Al4CoRu3 (Fmmm) was studied in PET-OMat-S (machine-learned potential), where its volume equals 13.1 Å³/atom.
Within r2SCAN, novgorodovaite (Ca2(C2O4)Cl2·2H2O) (remark: without LO-TO splitting) is found to have a highest zone-center phonon frequency of 3480 cm-1. When it is measured, the highest zone-centre phonon is 3351 cm⁻¹ (powder, FTIR in KBr pellet).
Within r2SCAN+rVV10, La6GeAs3S2 (C2/m) is found to have a permittivity at 633 nm (ε1) of 6.7 and a permittivity at 633 nm (ε2) of 5.7.
Pt2Rh2Mo (C2/m) was studied in r2SCAN, where its bulk modulus equals 285 GPa.